Calculations on wurtzite ZnO in P6<sub>3</sub>mc (-1% uniaxial strain along [1-100]) with DFT-r2SCAN yield a lowest optical phonon frequency at Γ (imaginary shown as negative) of 90.43 cm⁻¹, an average κ<sub>L</sub> at 300 K of 49.65 W/mK, a phonon thermal conductivity κ<sub>ph</sub> in the plane normal to c at 300 K of 47.73 W/mK, a lattice thermal conductivity parallel to c (300 K) of 53.48 W/mK and an average lattice thermal conductivity of the isotopically pure crystal at 300 K of 55.33 W/mK. In the lab, unstrained ZnO (P63mc) shows a thermal conductivity of 60 W/(m K) (300 K) and a thermal conductivity of 54 W/(m K) (single crystal, along c, 300 K). In the lab, unstrained ZnO (wurtzite, P63mc) shows a thermal conductivity of 60 W/(m K) (in the basal plane).
Calculations on Mg1 Se4 Zn3 in P-43m (on the lattice of MgZn3S4) with DFT-PBEsol (remark: doubtful: two programs disagree under PBEsol) yield a lowest optical phonon frequency at Γ (imaginary shown as negative) of -26.28 cm⁻¹.
With DFT (LDA), we obtain for S2 V1 in R3m (-3.6% uniaxial strain along [1-100]) (remark: doubtful) a lowest optical phonon frequency at Γ (imaginary shown as negative) of 231.5 cm⁻¹.
With DFT-r2SCAN, we obtain for Y2HfZrN2O4 in C2 (on the lattice of La2HfZrN2O4) a lowest optical phonon frequency at Γ (imaginary shown as negative) of 57.23 cm⁻¹, a direction-averaged optical dielectric constant of 5.529 and a n<sub>∞</sub> (orientational average) of 2.351.
With PET-OMAD-S+D3(BJ) (machine-learned potential), we obtain for wurtzite MgTe in P6<sub>3</sub>mc (+1.5% biaxial strain in the (0001) plane) a lowest optical phonon frequency at Γ (imaginary shown as negative) of 31.03 cm⁻¹, an average κ<sub>L</sub> at 300 K of 6.801 W/mK, a phonon thermal conductivity κ<sub>ph</sub> in the plane normal to c at 300 K of 6.720 W/mK, a lattice thermal conductivity parallel to c (300 K) of 6.965 W/mK and an average lattice thermal conductivity of the isotopically pure crystal at 300 K of 7.005 W/mK.
Calculations on Ag3 Ca1 Ga2 in Cmmm (+2% biaxial strain in the (001) plane, other dimensions held) with DFT-PBEsol yield a lowest optical phonon frequency at Γ (imaginary shown as negative) of 49.34 cm⁻¹.
Calculations on Al1 W1 in Fd-3m with DFT-HSE06 yield a lowest optical phonon frequency at Γ (imaginary shown as negative) of 151.7 cm⁻¹.
With DFT-r2SCAN, we obtain for As1 Li1 O5 Zr1 in C2/c a lowest optical phonon frequency at Γ (imaginary shown as negative) of -136.8 cm⁻¹, a direction-averaged optical dielectric constant of 3.327 and a n<sub>∞</sub> (orientational average) of 1.824.
With DFT-PBEsol, we obtain for Ba1 In1 Pd1 Zn2 in I4mm a lowest optical phonon frequency at Γ (imaginary shown as negative) of 12.86 cm⁻¹.
Calculations on Fe1 V4 W1 in Cmmm with PET-OMat-S (machine-learned potential) yield a lowest optical phonon frequency at Γ (imaginary shown as negative) of 177.3 cm⁻¹.
With DFT-r2SCAN, we obtain for Cu3 Nb2 O8 in P-1 (remark: not the ground state) a lowest optical phonon frequency at Γ (imaginary shown as negative) of 107.5 cm⁻¹.
Calculations on Al3 As1 Ga1 N3 in Cm with DFT-PBEsol yield a lowest optical phonon frequency at Γ (imaginary shown as negative) of 100.1 cm⁻¹.